First-principles data

| compound | space group | functional | remark | bulk modulus B_0 [GPa] | measured |
|---|---|---|---|---|---|
| Nb5MoB12 | P6/mmm | r²SCAN | - | 300 | - |
| B1 ScSb | - | PBEsol | - | 73 | bulk modulus 58 GPa (powder, synchrotron X-ray diffraction under pressure) |
| La3Cu5 | Cmcm | r²SCAN | - | 61 | - |
| hausmannite (Mn3O4) | - | r2SCAN+U, under hydrostatic pressure | - | 140 | bulk modulus 137 GPa (hausmannite, powder, isothermal, K' assumed 4, diamond anvil cell XRD) |
| Mn3GeTe4 | I-42m | PET-OMat-S (machine-learned potential) | not the ground state | 26 | - |
| Mg2ZrSe4 | Cmmm | r2SCAN+rVV10 | - | 51 | - |
| Fe2PtPd | P4/mmm | EAM (force field) | - | 191 | - |
| Mg2Ag6Al | P42/mnm | r²SCAN | - | 91 | - |